In the gas phase, cesium has a first ionization energy of 376 kJ/mol as a free atom. What is the first ionization energy of barium? It is 503 kJ/mol. The element lanthanum has a first ionization energy of 538 kJ/mol. What is the first ionization energy of cerium? It is 534 kJ/mol. The first ionization energy of praseodymium is 528 kJ/mol. The first ionization energy of the neodymium atom is 533 kJ/mol. The measured first ionization energy of promethium is 539 kJ/mol. The element samarium has a first ionization energy of 545 kJ/mol. Europium's first ionization energy is 547 kJ/mol. The element gadolinium has a first ionization energy of 593 kJ/mol.